Simulation summary

compound; symmetry; functional; remark; unit cell dimension b [Å]; c [Å]; observed
orthorhombic SiP; Cmc21; DFT (PBE); it relaxed far from the starting structure; 20.569; 15.898; a = 3.526, b = 20.563, c = 13.666 Å (single crystal, 293 K, single-crystal X-ray diffraction, on the paper's own axes)